Computed values

Crystal & Space group & Case & Method & Remark & εs & measured \\
\hline
hexagonal NbLiO₂ & #194 & biaxial ε∥ = +0.5%, (112̄0) plane & PBEsol & - & 14.8 & - \\
orthorhombic TaCoSr₄O₈ & #65 & - & r²SCAN & - & 15.8 & - \\
K2NbSbO6 & I4/mmm & - & r²SCAN & - & 40.3 & - \\
orthorhombic Ti₁₁Na₄O₂₄ & #63 & - & r²SCAN & - & 43.8 & - \\
rhombohedral GaInO₃ & #161 & - & PBEsol & - & 14.9 & - \\
orthorhombic TiBa₂O₄ & #42 & - & r²SCAN & - & 44.2 & - \\
cubic TiHfBa₂O₆ & #225 & - & PBEsol & - & 74.1 & BaHf0.5Ti0.5O3 (alloy, Pm-3m): static permittivity = 90 (film, approximate, after 700 °C anneal, on TiN) \\
wolframite-type MgWO4 & P2/c & +1.6% biaxial strain in the (100) plane, other dimensions held & PBEsol & - & 14.8 & unstrained MgWO4 (P2/c): static permittivity = 18 (298 K, eps11 component, 5-500 kHz) \\
trigonal InSc₂N₃ & #164 & uniaxial [0001] strain of +1% & r²SCAN & - & 43.0 & - \\
tetragonal Ti₂CaSrO₆ & #121 & -3.6% (001) biaxial strain, out-of-plane dimension fixed & r²SCAN+D3(BJ)-ATM & - & 82.9 & unstrained Sr0.5Ca0.5TiO3 (alloy): static permittivity = 236 (ceramic, at 1.2 GHz) \\
monoclinic KN₃ & #10 & - & r²SCAN & - & 5.8 & KN3 (I4/mcm): static permittivity = 6.9 \\
InAl2SbAs2 & I-4m2 & - & PBEsol & doubtful & 14.8 & - \\
cubic AlN & #216 & at 3 gigapascals & PW91 & - & 8.4 & AlN (F-43m): static permittivity = 8.07 (film, from the ellipsometric dielectric function) \\
GaAl2PAs2 & P3m1 & at 2 GPa & PBEsol & - & 12.0 & - \\
rhombohedral Ga₂Sc₂YN₅ & #166 & - & PBEsol & - & 48.2 & - \\
trigonal Y₂O₂Se & #164 & uniaxial [0001] strain of +1% & PBE & - & 15.3 & - \\
ZrO2 & P42/nmc & -2% biaxial strain in the (110) plane & PBEsol & - & 37.1 & unstrained ZrO2 (tetragonal, P42/nmc): static permittivity = 26 (ceramic, 298 K, at 100 kHz) \\
tetragonal WNbLiO₆ & #113 & - & r²SCAN & - & 235.5 & - \\
cubic Si₃B₄O₁₂ & #220 & - & r²SCAN+rVV10 & - & 3.6 & - \\
rhombohedral AgLaO₂ & #166 & - & PBE & - & 12.5 & - \\
monoclinic MgS₂C₂N₂ & #12 & - & LDA & - & 6.3 & - \\
rhombohedral SnSrO₃ & #167 & - & r²SCAN & - & 20.6 & SnSrO3 (perovskite, Pnma): static permittivity = 18 (ceramic, 293 K, at 1 MHz) \\
monoclinic BiNaS₂ & #15 & - & r²SCAN & - & 38.2 & - \\
cubic B₄P₃N & #215 & - & PBE & doubtful & 9.7 & - \\